First-principles data

compound & space group & case & method & remark & result & experiment \\
\hline
Fm-3m KH(100) on R-3m Ba3Nb2O8(01-12) & - & - & r2SCAN+rVV10 with HSE06 band edges & - & valence band lineup (KH measured from Ba$_{3}$Nb$_{2}$O$_{8}$) 2.21 eV; conduction band lineup (KH measured from Ba$_{3}$Nb$_{2}$O$_{8}$) 0.524 eV & - \\
baddeleyite-type HfO$_{2}$ & - & S$_\text{O}$-Y$_\text{Hf}$ complex & HSE06 & a level of S_O–Y_Hf may be missing & pair binding energy (E$_{F}$ = E$_{v}$ + E$_{g}$/2, positive if bound) 0.23 eV; pair binding energy (n-type limit, E$_{F}$ = E$_{c}$, positive if bound) 0.11 eV; pair binding energy (neutral pair from neutral constituents, positive if bound) 1.65 eV & - \\
P6 Sc1 Zr5 & C2/m, monoclinic & - & r²SCAN & - & NN Sc–P separation 2.63 Å; NN Zr–P separation 2.64 Å & - \\
Al2 P1 Sb1 & P-4m2, tetragonal & - & r2SCAN and r2SCAN+rVV10 & - & clamped-ion dielectric permittivity ε(∞) 8.91; ε$_{ion}$ 1.85; refr. index 2.99; optical birefringence 0.047; normal-incidence reflectivity from ε$_{∞}$ 0.248; electronic contribution to the polarizability 17.0 Å³ per formula unit & - \\
TiAl$_{3}$ deposited on Ga$_{2}$AsP(001) & - & - & r²SCAN & - & interfacial energy 0.69 J/m^2 & - \\
Au1 Hf1 In2 & P4/mmm, tetragonal & - & r²SCAN & - & volume-normalised absorption cross-section of a small spherical particle in water over 400–700 nm 12 μm²/μm³; volume-normalised absorption cross-section of a small spherical particle in water over 700–1350 nm 5.3 μm²/μm³ & - \\
Bi1 Ir1 Ti6 & Pm-3, cubic & +1.5% biaxial strain in the (001) plane & PET-OMat-S (machine-learned potential) & - & strain energy 5.424 meV atom⁻¹; direction-averaged in-plane stress σ$_{ip}$ (positive for tension) 3.199 GPa & - \\
C1 Mo2 Pr1 Si2 & P4/mmm, tetragonal & -0.75% biaxial strain in the (001) plane & r2SCAN+rVV10 & - & V/N 15.9 Å3/atom & unstrained C1 Mo2 Pr1 Si2 (P4/mmm): volume 16.01 Å³/atom (295 K, diffraction) \\
Li1 Mg1 Na1 Se4 Zr1 & P2/m, monoclinic & -1.5% uniaxial strain along [100] & SCAN & - & electron effective mass 0.49 m_e & - \\
Al12 Fe1 Hf3 & P4/mmm, tetragonal & - & r²SCAN & - & EFG V$_{zz}$ (Fe) 5.19 ×10²¹ V/m²; EFG asymmetry (Fe) 0.20 & - \\
Pt5AgAs & P4/mmm & - & r²SCAN & - & mean Pt Bader volume 17.4 Å3; mean Ag Bader volume 13.6 Å3; mean As Bader volume 12.5 Å3 & - \\
LaNi5Zn7 & Imm2 & - & r²SCAN & - & rigidity modulus 44.4 GPa; Young's modulus of elasticity 119 GPa; Poisson's ratio 0.34; calculated density 8.19 g cm⁻³; bulk modulus B 124 GPa; A$_{U}$ 1.6 & - \\
ordered AlSb$_{0.75}$As$_{0.25}$ & P-43m, cubic & - & HSE06 + SOC & - & ratio of electrical conductivity to relaxation time at 600 K without doping 2.2e-05 ×10¹⁸ per Ω m s; ratio of electrical conductivity to relaxation time at 900 K without doping 0.0024 ×10¹⁸ per Ω m s & - \\
F6 N1 O2 P1 & Cmmm, orthorhombic & at 0.5 GPa & SevenNet-0+D3(BJ) (machine-learned potential) & - & V/N 12.2 Å3/atom & - \\
Cu1 Ir1 Sc2 & Fm-3m, cubic & - & PET-OMAD-S (machine-learned potential) & - & polycrystalline longitudinal sound velocity 4.689 km s⁻¹; polycrystalline transverse sound velocity 2.340 km s⁻¹; elastic Debye temperature θ$_{D}$ 308.2 K & - \\
Ir1 Sc2 Ti3 & R-3m, rhombohedral & - & SCAN+rVV10 & - & net magnetization 0.66 μB/atom & - \\
Ag2 Ba1 La2 Sn2 & R-3m, rhombohedral & - & r²SCAN & - & ρλ figure of merit along the worst transport axis 444 ×10⁻¹⁶ Ω m² & - \\
Ni5Zn4Al & P4/mmm & - & r²SCAN & - & Fermi-level density of states 0.37 per eV per atom & - \\
Cl6 Na1 Os1 & P4$_{2}$/m, tetragonal & - & r2SCAN+rVV10 & - & EFG V$_{zz}$ (Na) 0.45 ×10²¹ V/m²; EFG asymmetry (Na) 0.01; magnitude of the Na quadrupole coupling constant 1.14 MHz; highest Na NQR frequency 0.572 MHz & - \\
Ba4HfAs4 & P42/nmc & - & r2SCAN+rVV10 shifted to the HSE06 gap & - & computed absorption onset relative to the band gap 0.21 eV; energy at which direct absorption first reaches 10 per micrometre 2.01 eV; direct contribution to the absorption coefficient at 589 nm 16 per μm; η$_{max}$ of an ideal 0.5 μm thick solar cell (direct transitions only) 27.7 % & - \\
V2Ni3 & I4/mmm & on the lattice of V2Pd3 & PET-OMat-S (machine-learned potential) & - & minimum optical phonon frequency ω$_{min}$ at the Γ point (imaginary modes negative) 67.16 cm⁻¹ & - \\
ordered inverse spinel Mn$_{2}$TiO$_{4}$ & - & at 300 K & r2SCAN+U & - & a-axis lattice thermal conductivity 7.0 W/(m K); phonon thermal conductivity along b 7.0 W/(m K); κ$_{L}$,c 7.3 W/(m K) & - \\
melt-quenched amorphous (Ga$_{0.64}$In$_{0.36}$)$_{2}$O$_{3}$ & - & - & r2SCAN+rVV10 & a learned potential made the glass & high-frequency relative permittivity (ε$_{∞}$) 3.93; ε(0) 13.1 & - \\
Na2 Pd1 S2 & Cmc2$_{1}$, orthorhombic & - & r²SCAN & - & C44 22.7 GPa; C55 10.5 GPa; C66 17.7 GPa & - \\